First-principles data

## HfSiC2 (P-4m2)
AM05 results
minimum optical phonon frequency ω_min at the Γ point (imaginary modes negative): 212.4 1/cm

## GaB2N2P (I-4m2), +2.4% equibiaxial strain in (001)
PBEsol results
relative change in the (001) interplanar spacing: -1.586 %

## KOsInH6 (F-43m)
r2SCAN results
magnetization M: 0.00 μ_B/atom

## NiAs-type TiSb, u: 6.0, double counting: fixed, kelvin: 600
PBEsol+DMFT at 600 K with U = 6 eV and a fixed double counting, paramagnetic results
paramagnetic DMFT band gap: 0.0 eV
m*/m_DFT from DMFT: 1.5
γ_DMFT per f.u.: 7.3 mJ/(mol K²)
largest long-time local moment (z component, paramagnetic DMFT): 0.3 μB
largest equal-time local moment along one axis in DMFT: 1.68 μB

## Ta3WC2 (P3m1)
PET-MAD-S 1.6 (machine-learned potential) results
remark: without LO-TO splitting
highest optical phonon frequency at Γ: 644 1/cm

## PtSe2 (R-3m)
r2SCAN+D4 results
maximum zone-center phonon frequency without the nonanalytic correction: 231 1/cm
position of the strongest Raman peak: 178 1/cm
scattering efficiency S of the strongest band at Raman shifts above 50 cm⁻¹: 25856.0 10⁻⁹ per cm and steradian
total Raman efficiency S_tot for shifts above 50 cm⁻¹ without LO lines: 42522.6 10⁻⁹ per cm and steradian
area of the strongest Raman peak normalized to the total area above 50 cm⁻¹ (LO phonons omitted): 61 %

## Cs2NaIrF6 (R-3m)
DD-r2SCANH with spin-orbit coupling results
DD-r²SCANH direct–fundamental gap difference E_g,dir − E_g: 0.00 eV

## MgVO(PO4)F2 (Aea2)
r2SCAN results
computed E_gap: 2.28 eV

## K2NiCoF6 (P4/mmm)
r2SCAN+U fit to orders results
width of the magnon spectrum from mapping the energies of magnetic orders onto a spin model: 67 meV
θ_CW (fit to energies of magnetic configurations): -232 K
spin-wave velocity v_sw from exchange constants fitted to different magnetic orders: 16.1 km/s
Néel temperature in the mean-field approximation from a fit to the energies of magnetic configurations: 237 K

## CrTiN2 (P4/mmm)
PBE results
crystal density: 5.77 g/cm3
energy relative to competing phases: 34 meV/atom
E_coh: 6.07 eV/atom
density of states at the Fermi energy: 0.35 per eV per atom

## Nb2NH (P63/mmc)
r2SCAN results
shear modulus G: 107 GPa
Young's modulus: 283 GPa

## GdOs3B (P63/mmc)
r2SCAN results
crystal density: 15.94 g/cm3
energy relative to competing phases: 413 meV/atom
E_coh: 6.83 eV/atom
density of states at the Fermi energy: 0.85 per eV per atom

## U3Ir4Ge4 (Immm)
r2SCAN results
crystal density: 14.68 g/cm3
energy relative to competing phases: 75 meV/atom
E_coh: 6.13 eV/atom
density of states at the Fermi energy: 0.64 per eV per atom

## LaPtZnSi2 (I4mm)
r2SCAN results
crystal density: 8.06 g/cm3
E_coh: 4.91 eV/atom
density of states at the Fermi energy: 0.258 per eV per atom

## HfTiN2 (P-6m2), on the lattice of HfZrN2
PBEsol results
DOS within ~0.2 eV of E_F: 0.315 states/eV per atom
Drude plasma energy ħω_p averaged over directions: 3.832 eV
ab-plane unscreened plasma frequency: 2.950 eV
c-axis Drude plasma frequency: 5.162 eV
ρ × λ (directional average): 15.98 10⁻¹⁶ Ω m²
ρ_0λ within the basal plane: 26.20 10⁻¹⁶ Ω m²

## Si4Ge3C (P-43m)
PET-OMAD-S (machine-learned potential) results
Voigt–Reuss–Hill shear modulus: 49.52 GPa
VRH-averaged elastic modulus E: 127.2 GPa
max. Γ phonon freq. (computed cell): 572.9 1/cm
mixing enthalpy with respect to F-43m SiC and F-43m SiGe: 223.2 meV/atom
ν_VRH: 0.285
Vickers hardness predicted by an empirical model: 7.478 GPa

## LiPb3 (Pm-3m)
derived from r2SCAN and from Eliashberg theory (on PBEsol's linear response) results
B_c(0 K): 47 mT

## YCuB4 (Cmmm)
PBE results
mean atomic volume: 10.0 Å³/atom

## K2ZnBr4 (P21)
r2SCAN+rVV10 results
lowest optical phonon frequency at Γ: 34 1/cm
maximum zone-center phonon frequency with LO-TO splitting: 240 1/cm
mean wavenumber of the polar vibrational modes: 54 1/cm

## hexagonal graphite (C), two-dimensional crystal, 1 monolayer
rev-vdW-DF2 results
cleavage energy E_cl: 0.37 J/m²

## L12 ScPd3
PBE results
DOS within ~0.2 eV of E_F: 0.640 states/eV per atom
mean Fermi speed: 3.740 10⁵ m/s
Voigt–Reuss–Hill shear modulus: 61.54 GPa
VRH-averaged elastic modulus E: 161.7 GPa
second-order elastic constant C11: 197.3 GPa
second-order elastic constant C12: 118.7 GPa

## Ca2AsBr (R-3m)
PET-OMAD-S (machine-learned potential) results
minimum optical phonon frequency ω_min at the Γ point (imaginary modes negative): 65.75 1/cm
orientation-averaged phonon thermal conductivity at 300 K: 1.527 W/m-K
κ_ph(300 K) perpendicular to the c axis: 1.738 W/m-K
lattice thermal conductivity in the c direction at 300 K: 1.105 W/m-K
average κ_L at 300 K (isotopically pure): 1.539 W/m-K

## Sc2VTe4 (Cm)
r2SCAN linear response results
energy width of the spin-wave dispersion from a linear-response (LR) calculation: 17 meV
paramagnetic Curie temperature θ_p from linear-response theory: -107 K
linear-response magnon speed: 9.7 km/s

## TmAlF6 (Imma)
PBE results
crystal density: 3.38 g/cm3
energy relative to competing phases: 7 meV/atom

## NaHfReH6 (F-43m)
r2SCAN results
magnetization M: 0.00 μ_B/atom

## NiAsO4 (P3121), double counting: following, kelvin: 600
PBEsol+DMFT at 600 K, paramagnetic results
paramagnetic DMFT band gap: 3.7 eV
largest long-time local moment (z component, paramagnetic DMFT): 2.7 μB
largest equal-time local moment along one axis in DMFT: 2.76 μB

## zinc-blende GaAs (F-43m), -1% uniaxial strain along [110]
PBEsol results
Voigt–Reuss–Hill shear modulus: 43.18 GPa
VRH-averaged elastic modulus E: 107.9 GPa
energy difference ΔE with respect to the unstrained lattice: 0.906 meV/atom
ν_VRH: 0.249
polycrystalline longitudinal sound velocity: 4.929 km/s
observed: unstrained GaAs (F-43m): shear modulus = 46.6 GPa, Young's modulus = 116 GPa; unstrained GaAs (cubic, F-43m): longitudinal speed of sound = 5.2 km/s; unstrained GaAs (sphalerite, F-43m): Poisson's ratio = 0.29

## K2AuBi (Cmcm)
r2SCAN+rVV10, averaged at 300 K results
mean hole effective mass m_h*: 1.47 m_e

## inverse perovskite Ba3GeO (Pnma)
r2SCAN+rVV10 results
crystal density: 5.45 g/cm3
energy relative to competing phases: -34 meV/atom
E_coh: 4.28 eV/atom

## Ca3As2 (P-3m1)
r2SCAN results
E_form: -1.36 eV/atom

## ThZr3Sb (0 1 0) (Cmcm)
r2SCAN+rVV10 results
γ_surf: 0.72 J/m²

## Zr2MoO6 (P-1)
r2SCAN+rVV10 results
mean atomic volume: 12.1 Å³/atom